At the r2SCAN+rVV10 level, La5Al2Te2 (Cmce) shows a La 5d orbital occupancy per atom of 2.2, a barycentre of the filled part of the La 5d band referenced to the Fermi energy of -1.76 eV, a La 4f orbital occupancy per atom of 0.1, a barycentre of the filled part of the La 4f band referenced to the Fermi energy of -1.49 eV, an Al 3p orbital occupancy per atom of 2.2 and a barycentre of the filled part of the Al 3p band referenced to the Fermi energy of -1.15 eV. According to r2SCAN+U shifted to the HSE06 gap, Cr2O3 (Pbcn) has a n(0) of 2.29, a high-frequency dielectric constant ε_∞ of 5.25, a RI at 589 nm of 2.36, an optical birefringence (λ → ∞) of 0.043, a double refraction for 589 nm light of 0.050 and a reciprocal dispersive power of 25. In experiments on Cr2O3 (R-3c), the refractive index is 2.551 (at 589 nm, 298 K) and the electronic permittivity is 6.5 (square of refractive index). According to r2SCAN+rVV10, a SrGeTeO6 (0001)/LiCoO2 (0001) stack has a work of separation W_sep of 2.04 J m⁻², a minimum atom–atom distance between film and substrate of 2.05 Å and an interface dipole potential of -1.89 eV. According to DFT-r2SCAN, Mg5Zn (Cm) (remark: metallic, and in good metals electrons carry most of the heat) has a Pugh ratio (K/G) of 2.27, a v_l of 5.24 km s⁻¹, a sound velocity v_T (shear mode) of 2.76 km s⁻¹, an average elastic wave velocity v_m of 3.09 km s⁻¹, a characteristic Debye temperature Θ of 334 K and a κ_min of 0.79 W m⁻¹ K⁻¹. At the r2SCAN+U level, Ba2Ta3WO12 (R-3m) shows a T_N of 3.2 K, a mean-field transition temperature T_MF of 4.4 K, a Curie-Weiss temperature θ_CW of -4.4 K, a bandwidth of spin-wave excitations of 2.3 meV, a speed of the fastest magnons of 2.0 km s⁻¹ and a smallest spin wave velocity of 1.0 km s⁻¹. At the DFT-r2SCAN level, Zr6PtZn5 (Immm) shows an atomic volume of 18.4 Å³ per atom. At the DFT-r2SCAN level, LaCo2Ge2 (I4/mmm) shows a total magnetic moment per atom of 0.00 Bohr magnetons per atom. According to r2SCAN+rVV10 with HSE06 band edges, P on Si's site in Ag2MgSiTe4 (I-42m) has a transition level ε(1+/0) measured from the VBM of 0.49 eV, a transition level ε(1+/0) measured down from the CBM of 0.93 eV, a transition level ε(0/1−) measured from the VBM of 0.95 eV and a transition level ε(0/1−) measured down from the CBM of 0.48 eV. At the DFT-HSE06 level, Dy3BeCrS7 (P63) shows a high-frequency dielectric constant ε_∞ of 6.68, a n of 2.59, a birefringence δ of 0.090, a reflectivity below the band gap of 0.195 and an optical polarizability of 37.1 Å³ per formula unit. At the r2SCAN, harmonic level, Cr3B4 (Immm) shows a maximum phonon energy ħω_max (r²SCAN) of 944 cm⁻¹, a lowest phonon frequency at cell-doubling wave vectors from r2SCAN (negative values denote imaginary modes) of 133 cm⁻¹, an upper bound over lower bound of the lowest forbidden phonon frequency range (DFT-r2SCAN, 1 if there is none) of 1.37 and a harmonic vibrational heat capacity per unit volume at 298 K calculated with r2SCAN of 3.307 MJ/(m³·K). According to r2SCAN+rVV10, BeSn2N2 (P1) has an atomic volume of 15.4 Å³ per atom. According to DFT-r2SCAN, Ni6GaGe (P4/mmm) has an average Bader volume of Ni of 10.9 Å3, an average Bader volume of Ga of 10.9 Å3 and an average Bader volume of Ge of 12.3 Å3. According to r2SCAN+rVV10 and HSE06, CuNi(CN)4 (Cmcm) has a band center of the strongest IR absorption of 2202 cm⁻¹, an infrared intensity I_IR of the strongest IR-active phonon of 871 km/mol, a total IR intensity of 2175 km/mol and an ω_LO,max of 2264 cm⁻¹. At the DFT-r2SCAN level, Nd4MgRu (F-43m) shows an interband ε_2 at 0.5 eV of 90, an interband ε_2 at 0.75 eV of 62, an interband ε_2 at 1 eV of 51, an interband ε_2 at 1.25 eV of 36, an interband ε_2 at 1.5 eV of 26 and an interband ε_2 at 2 eV of 22. According to PET-OMat-S (machine-learned potential), orthorhombic Cd2SnO4 has an atomic volume of 13.3 Å³ per atom. In experiments on Cd2SnO4 (Pbam), the volume is 12.51 Å³/atom (diffraction). According to sX-LDA, MgZn2S3 (010) (Imm2) (11.6 Å thick film) has a surface electron affinity χ of 3.79 eV. At the DFT-PBEsol level, GdPdBi (P42/mmc) shows a calculated E_g of 0.00 eV. In the lab, GdPdBi (F-43m) shows a band gap of 0.07 eV (polycrystal, thermal activation of resistivity above room temperature). At the r2SCAN + SOC level, Rh2Se3 (Pbcn) (remark: The undoped crystal's own electrons and holes change the coefficient by 10 μV/K or more up to 10²⁰ per cm³ at 300 K, up to 10²⁰ at 600 K and up to 10²¹ at 900 K, and the second set's often at heavier doping and lower temperature too. Those values, of which some even have their sign reversed, hang on the overlap, and on giving electrons and holes the same relaxation time. r2SCAN can close a real gap. HSE06 gives these bands a gap of 0.20 eV) shows an undoped electrical conductivity over relaxation time along the a axis at room temperature of 8.0 ×10¹⁸ per Ω m s, an undoped electrical conductivity over relaxation time along the a axis at 600 K of 10 ×10¹⁸ per Ω m s, an undoped electrical conductivity over relaxation time along the a axis at 900 K of 14 ×10¹⁸ per Ω m s, an intrinsic electrical conductivity in the b direction divided by the relaxation time at room temperature of 5.1 ×10¹⁸ per Ω m s, an intrinsic electrical conductivity in the b direction divided by the relaxation time at 600 K of 7.2 ×10¹⁸ per Ω m s and an intrinsic electrical conductivity in the b direction divided by the relaxation time at 900 K of 11 ×10¹⁸ per Ω m s. According to DFT-r2SCAN, Hf3Cu2 (I4/mmm) (P = 4 GPa) has an atomic volume of 17.3 Å³ per atom. At the AM05 level, ZnCd3Te3S (Cm) shows an atomic volume of 30.3 Å³ per atom. According to DFT-r2SCAN, Ti2Al3 (P4/m) has a stiffness coefficient c11 of 218 GPa, a stiffness coefficient c12 of 63.5 GPa, a stiffness coefficient c13 of 78.6 GPa, a stiffness coefficient c33 of 190 GPa, a stiffness coefficient c44 of 120 GPa and a stiffness coefficient c66 of 76.9 GPa. At the DFT-r2SCAN level, melilite-type Na2LiBe2F7 (remark: without LO-TO splitting) shows a top zone-centre optical mode of 929 cm⁻¹. According to DFT-r2SCAN, BaSrPdTiO6 (100) (F-43m) (remark: may be polar) has a surface energy of 1.23 J m⁻². At the DFT-r2SCAN level, Zr2SbS (R3m) shows an enthalpy of formation of -1.22 eV/atom. At the DFT-r2SCAN level, Zr5S4 (I4/m) shows a hyperbolic bandwidth of 0.00 eV and an average interband ε₂ between 800 and 2500 nm of 31. At the r2SCAN+rVV10 with HSE06 band edges level, substitutional sodium on the barium site in Ba3P2Se8 (P21/c) (crystallographic site 4e at (0.42, 0.52, 0.33), synthesis conditions most favoring the defect) shows a midgap formation energy of 0.26 eV. According to rVV10, Zn2F3I (Cm) (remark: without LO-TO splitting) has a top zone-centre optical mode of 452 cm⁻¹. According to DFT-r2SCAN, TaNb2C2 (Immm) has a Ta 5d partial density of states at the Fermi level per eV per Ta atom of 0.47, a Nb 4d partial density of states at the Fermi level per eV per Nb atom of 0.50 and a C 2p partial density of states at the Fermi level per eV per C atom of 0.082. At the DFT-r2SCAN level, La2FeGe4 (Amm2) shows an incompressibility of 75 GPa. At the r2SCAN+rVV10 level, a MoSi2 (110)/Sr2ZnN2 (001) stack shows a minimum atom–atom distance between film and substrate of 1.92 Å and an interface dipole potential of 2.83 eV. At the r2SCAN+U shifted to the HSE06 gap level, YBi2NiO6 (R3) shows a calculated excess of the optical onset over the energy gap of 0.12 eV, a direct absorption onset at α = 10 μm⁻¹ of 1.26 eV, a direct absorption coefficient at 589 nm of 8.5 per μm and an ideal PCE at 0.5 μm absorber thickness (direct transitions only) of 23.2 %. According to DFT (LDA), ordered Mg0.5Zn0.5O (I41/amd) (-2.4% uniaxial strain parallel to [001]) has a calculated minimum direct energy gap of 3.271 eV. As measured, Mg0.5Zn0.5O (alloy, P63mc) has a band gap of 4.5 eV (film).